Computed values

Compound	Space group	Case	Theory	Remark	Result	lab value
amorphous Zr0.81Ta0.19Ox	-	-	r2SCAN with HSE06's shift	a learned potential made the glass	theoretical Tauc-plot optical bandgap 4.906 eV; refractive index at 633 nm 2.199	-
La3MgO	Pm-3m, #221	-	r2SCAN+rVV10	-	rigidity modulus 34.8 GPa; modulus of elasticity 87.6 GPa; Poisson's ratio 0.26; density ρ 5.72 g/cm3; modulus of hydrostatic compression 60.3 GPa; elastic anisotropy index Aᵁ 0.00	-
LuVO3 perovskite	-	-	r2SCAN+U	-	b-axis electron effective mass 2.6 m0; a-axis electron effective mass 5.7 m0; electron mass parallel to the c-axis 6.6 m0	-
Ba3ScSb3	P21/c	-	r2SCAN+rVV10	-	rigidity modulus 14.8 GPa; modulus of elasticity 38.2 GPa; Poisson's ratio 0.29; density ρ 4.80 g/cm3; modulus of hydrostatic compression 30.5 GPa; elastic anisotropy index Aᵁ 0.15	-
wurtz-stannite Cu2MgSiS4	-	-	HSE	-	theoretical direct gap Eg^dir 3.13 eV	band gap = 3.2 eV (powder, UV/Vis/NIR diffuse reflectance)
hcp Pd	P63/mmc	-	SG4	-	lowest ω_opt(Γ) (< 0 if imaginary) 73.21 cm⁻¹	-
CoBO3	R-3c, #167	point defect Cl_O, host decomposition products as atomic reservoirs	r2SCAN with HSE06 band edges	-	ΔHf (EF = E_VBM + Eg/2) 4.64 eV	-
Cu2SiO3	Imm2	-	r²SCAN	-	E_above_hull 231 meV/atom; crystal binding energy relative to isolated atoms 5.03 eV atom⁻¹; density ρ 5.08 g/cm3	-
P-62m TaN (10-10)/R-3c Ga2O3 (0001) stack	-	-	r2SCAN+rVV10 with HSE06 band edges	this method failed a lab check: a barrier's change between two metals on one substrate	electron Schottky barrier 0.40 eV; hole Schottky barrier 4.23 eV	-
C12H9BrN2O2S	P-1	-	r2SCAN+rVV10	-	electron effective mass me* at 2° from c 1.6 m0; effective electron mass at 13° to the [110] direction 16 m0	-
zircon-type ZrSiO4	-	(V_Si–F_O) defect complex	HSE	F_O–v_Si(+1) can rearrange into a lower defect; the host may rearrange around F_O–v_Si(+1); F_O–v_Si can rearrange into a lower defect; shallow levels aren't counted	upper limit of the stable charge-state range 1 e	-
Cs3(NH3)4F3	I-43d, #220	p-type transport	r2SCAN with spin–orbit coupling	The holes are so heavy that they may hop rather than move in bands, which the calculation assumes	Seebeck coefficient S at T = 900 K and doping concentration 1e+18 cm⁻³ 838 uV/K; Seebeck coefficient S at T = 900 K and doping concentration 1e+19 cm⁻³ 639 uV/K; Seebeck coefficient S at T = 900 K and doping concentration 1e+20 cm⁻³ 440 uV/K; Seebeck coefficient S at T = 900 K and doping concentration 1e+21 cm⁻³ 240 uV/K	-
Ti6O11	P-1, #2	-	r2SCAN+U	-	E_above_hull 15 meV/atom; density ρ 3.92 g/cm3	-
Lu2Mo3O12	C2/c, #15	-	r²SCAN	-	hole effective mass mh* at 8° from [001] 3.3 m0; hole eff. mass (b direction) 6.2 m0; effective mass of holes at 8° to the bc-plane normal 9.4 m0	-
Hf2NiRuSb2	I-42d, #122	-	r²SCAN	-	electron effective mass m* 0.74 m0	-
MnP-type ZrTe	Pnma	Zr 3d core level, reference: zirconium, in space group 194	r²SCAN	-	binding energy relative to the Fermi level 179.44 eV; core-level ΔEb 0.64 eV; initial-state component of the XPS chemical shift 0.80 eV; screening contribution to ΔEB -0.15 eV	-
Ti3SiC2 on top of 4H-SiC (0001)	-	-	r2SCAN with HSE06 band edges	this method failed its lab check	electron Schottky barrier 1.05 eV; hole Schottky barrier 2.08 eV	Ti3SiC2 on SiC (4H): Schottky barrier for holes = 0.46 eV (1e+20 carriers per cm³, annealed ohmic contact, Al-implanted p-type (Al concentration given), thermionic field emission fit, contact resistivity vs temperature)
Se_Si at the NiSi(001)/Si(001) interface	-	0.56×10¹⁴ atoms/cm²	r²SCAN	a nearly equal site gives another shift; the contact is strongly strained; the reference site may not be converged; an idealized interface; this method failed its lab check	interfacial segregation energy (Si bulk reference) -1.86 eV; energy of segregation to the interface from within NiSi -1.90 eV	-
SrPdPtAl5	Imm2	-	r²SCAN	-	ΔEf -0.76 eV atom⁻¹	-
Rb2ZnP2Se6	P-1, #2	-	r2SCAN+rVV10 and r2SCAN	-	frequency of the strongest IR mode 435 cm⁻¹; integrated IR intensity (strongest peak) 362 km/mol; combined IR intensity of all vibrational modes 1431 km/mol; highest polar LO phonon frequency 496 cm⁻¹	-
CaGa3CmO7	P2_1, #4	-	r²SCAN	-	E_above_hull 21 meV/atom; crystal binding energy relative to isolated atoms 5.47 eV atom⁻¹; density ρ 6.21 g/cm3; total magnetic moment 0.00 μB per formula unit; ΔEf with SOC -2.602 eV atom⁻¹	-
CsVN2	Fd-3m	-	r²SCAN	-	mean onsite force constant of the cesium atoms 50 N/m; mean onsite force constant of the vanadium atoms 533 N/m; mean onsite force constant of the nitrogen atoms 220 N/m	-
MoTa2SnSe8	P2/m	-	r²SCAN	-	theoretical band gap 0.00 eV	-
ZrV4Mo	F-43m, #216	-	r²SCAN	-	rigidity modulus 23.7 GPa; modulus of elasticity 68.2 GPa; Poisson's ratio 0.44; density ρ 7.10 g/cm3; modulus of hydrostatic compression 183 GPa; elastic anisotropy index Aᵁ 0.45	-